Experimental results

composition & method & cell volume \\
\hline
Cs3AsO4 (Pnma, Z = 4, diffraction) & experiment & 745.7 Å³, or 23.30 Å³ per atom \\
TaBO4 (zircon type, I41/amd, Z = 4) & experiment & 211.8 Å³, or 8.82 Å³ per atom \\
ZnO2 (cubic, Pa-3, Z = 4, X-ray diffraction) & experiment & 115.6 Å³, or 9.63 Å³ per atom \\
Tl9SmTe6 (I4/m, Z = 2, 295 K, powder X-ray diffraction) & experiment & 1027 Å³, or 32.08 Å³ per atom \\
La3SiBr3 (I4132, Z = 8, diffraction) & experiment & 1797 Å³, or 32.08 Å³ per atom \\
Ag2SrSiS4 (tetragonal, I-42m, Z = 2) & experiment & 348.7 Å³, or 21.79 Å³ per atom \\
Ho2O3 (cubic, Ia-3, 80 atoms per cell) & experiment & 1193 Å³, or 14.92 Å³ per atom \\
SrPo (NaCl type, Fm-3m, 8 atoms per cell, 298 K) & experiment & 313.9 Å³, or 39.23 Å³ per atom \\
ErFe3B4O12 (R32, hexagonal axes, Z = 3, 296 K, diffraction) & experiment & 601.6 Å³, or 10.03 Å³ per atom \\
FeC3SeO3 (P-1, Z = 4, diffraction) & experiment & 563.7 Å³, or 17.62 Å³ per atom \\
GdNi5 (P6/mmm, Z = 1, X-ray diffraction) & experiment & 82.84 Å³, or 13.81 Å³ per atom \\
Cd(GaS2)2 (I-4, Z = 2, single crystal) & experiment & 314.4 Å³, or 22.46 Å³ per atom \\
CsCl2I (CsCl2I type, R-3m, hexagonal axes, 12 atoms per cell, 299 K) & experiment & 423.6 Å³, or 35.30 Å³ per atom \\
GdAs (Fm-3m, 8 atoms per cell) & experiment & 200.6 Å³, or 25.08 Å³ per atom \\
SmN (NaCl type, Fm-3m, 8 atoms per cell) & experiment & 128.6 Å³, or 16.08 Å³ per atom \\
NbZn2 (P63/mmc, 24 atoms per cell, diffraction) & experiment & 360.4 Å³, or 15.02 Å³ per atom \\